DFT results

[r2SCAN+rVV10] BaO7Pr2Sc2 (P42/mnm): enthalpy of formation = -3.72 eV/atom
[r2SCAN] CrPt8 (I4/mmm): enthalpy of formation = -0.17 eV/atom
[r2SCAN] Be2Cu3Y (P6/mmm): enthalpy of formation = -0.19 eV/atom
[revPBE+D3] rock-salt SrSe (Fm-3m): enthalpy of formation = -2.13 eV/atom [experiment: formation enthalpy = -385.8 kJ/mol (298 K)]
[r2SCAN] AgLa5S8 (I-4): enthalpy of formation = -2.24 eV/atom
[HSE06] BeOsPb (I4mm): enthalpy of formation = 0.26 eV/atom
[r2SCAN+rVV10] AuCl6Na2Sb (P1): enthalpy of formation = -1.30 eV/atom
[r2SCAN] AlFe2Mo (P4/mmm): enthalpy of formation = -0.04 eV/atom
[r2SCAN] BLiN2Zn (I-4m2): enthalpy of formation = -0.72 eV/atom
[r2SCAN+rVV10] Bi4In6Sn (P-6m2): enthalpy of formation = 0.11 eV/atom
[r2SCAN] AgGe2Y (P4/mmm): enthalpy of formation = -0.37 eV/atom
[PBEsol] AlCuMoNi (P4mm): enthalpy of formation = -0.18 eV/atom
[r2SCAN+rVV10] CuPSe4 (C2/c): enthalpy of formation = -0.07 eV/atom
[r2SCAN+rVV10] Mo2CuRh (I4/mmm): enthalpy of formation = 0.10 eV/atom
[r2SCAN] Ni5S7O (Cm): enthalpy of formation = -0.40 eV/atom
[BEEF-vdW] MnBeGeSiAs4 (I-4): enthalpy of formation = -0.06 eV/atom
[r2SCAN+rVV10] IO7Sb5 (P21/c): enthalpy of formation = -1.35 eV/atom
[r2SCAN] Mg3Pt2Zn (Cmmm): enthalpy of formation = -0.65 eV/atom
[rVV10] Cu3Au-type Cu3Pt: enthalpy of formation = -0.13 eV/atom [experiment: formation enthalpy = -43.2 kJ/mol, or -0.112 eV per atom]
[r2SCAN] Mg2Rh3In5 (C2/c): enthalpy of formation = -0.37 eV/atom
[MACE-MPA-0 (machine-learned potential)] Zr2In2N (R-3m): enthalpy of formation = -0.86 eV/atom
[r2SCAN] BiIn5Sn2 (Pbam): enthalpy of formation = 0.06 eV/atom
[r2SCAN] Nb2Se2S (P21/m): enthalpy of formation = -1.10 eV/atom
[r2SCANh] delafossite CuTaN2 (R-3m): enthalpy of formation = -0.72 eV/atom
[r2SCAN] orthorhombic AlDyO3: enthalpy of formation = -3.67 eV/atom [experiment: formation enthalpy = -1794.6 kJ/mol (perovskite, 298 K)]
[r2SCAN] Al4Cu7Zn (P-1): enthalpy of formation = -0.17 eV/atom
[r2SCAN] Li4FeSbTe2O12 (P1): enthalpy of formation = -1.66 eV/atom
[r2SCAN] CuRhZn6 (Pmm2): enthalpy of formation = -0.22 eV/atom
[r2SCAN] Zr6TaIr5 (Cmmm): enthalpy of formation = -0.74 eV/atom
[r2SCAN] Co5Ti6W (Immm): enthalpy of formation = -0.32 eV/atom
[r2SCAN] NiPt6Sc (P4/mmm): enthalpy of formation = -0.59 eV/atom
[r2SCAN] CrRu2Zn2 (I4/mmm): enthalpy of formation = 0.01 eV/atom